Computed values

Task: estimate the PBEsol result for TiGa2 (P6/mmm).
Answer: lowest ω_opt(Γ) (< 0 if imaginary) 67.99 cm-1

Q: What does SevenNet-0 (machine-learned potential) give for Zn2SSe (P3m1)?
A: The lowest ω_opt(Γ) (< 0 if imaginary) is 67.57 cm-1.

Task: estimate the PBE result for oldhamite (CaS) (remark: without LO-TO splitting).
Answer: highest phonon wavenumber at q = 0 (without LO–TO splitting) 215 cm-1
In experiments on it, the highest zone-centre phonon is 229 cm⁻¹ (single crystal, infrared reflection).

Q: What does PBEsol give for Nb2TcOs (Fm-3m)?
A: The electrical resistivity due to phonon scattering at 300 K along the least resistive direction is 28.11 μΩ·cm, the electrical resistivity anisotropy ratio (max/min) is 1.00, the electron-phonon resistivity at 77 K in the Ziman approximation is 4.14 μΩ·cm, the phonon-limited (1/ρ)(dρ/dT) at T = 300 K is 0.36 % per K, the electron momentum relaxation time at 300 K (Drude model) is 5.1 fs and the unscreened plasma energy ħω_p calculated with the PBEsol functional is 5.87 eV.

Q: What does PBE0@PBE give for MgZnSi2N4 (P21) (+1.6% uniaxial strain along [100])?
A: The calculated electronic band gap is 5.79 eV.

Task: estimate the PET-OMat-S (machine-learned potential) result for B6P (R-3m) (+2.4% biaxial strain in the (0001) plane, other dimensions held).
Answer: E(ε) − E(0) 16.36 meV per atom and avg. in-plane stress (+ = tension) 11.84 GPa

Q: What does r2SCAN give for La3Ni7B2 (R-3m)?
A: The density is 8.31 g cm⁻³, the decomposition energy ΔEd (compound minus competing phases) is 43 meV per atom, the atomisation energy per atom is 5.09 eV/atom and the density of states at the Fermi level is 0.69 per eV per atom.

Task: estimate the r²SCAN+rVV10 result for CdZrF6 (R-3).
Answer: density 4.41 g cm⁻³, decomposition energy ΔEd (compound minus competing phases) 68 meV per atom and atomisation energy per atom 5.03 eV/atom

Q: What does PBE give for ThRh2Be2 (I4/mmm)?
A: The cell volume per atom is 15.4 A^3/atom.

Task: estimate the r2SCAN result for NaBiSe2 (R-3m).
Answer: ε∞ 9.19, lowest zone-centre optical mode frequency 65 cm-1, highest zone-centre phonon wavenumber with the longitudinal-optical (LO) correction 200 cm-1 and average frequency ω_avg of the polar lattice vibrations 69 cm-1

Task: estimate the r2SCAN result for NaTaO3 (R3c).
Answer: shear modulus 78.7 GPa and elastic modulus 199 GPa

Q: What does r2SCAN give for Hg2ReO4(OH) (P-1)?
A: The density is 7.14 g cm⁻³, the decomposition energy ΔEd (compound minus competing phases) is 2 meV per atom and the atomisation energy per atom is 3.97 eV/atom.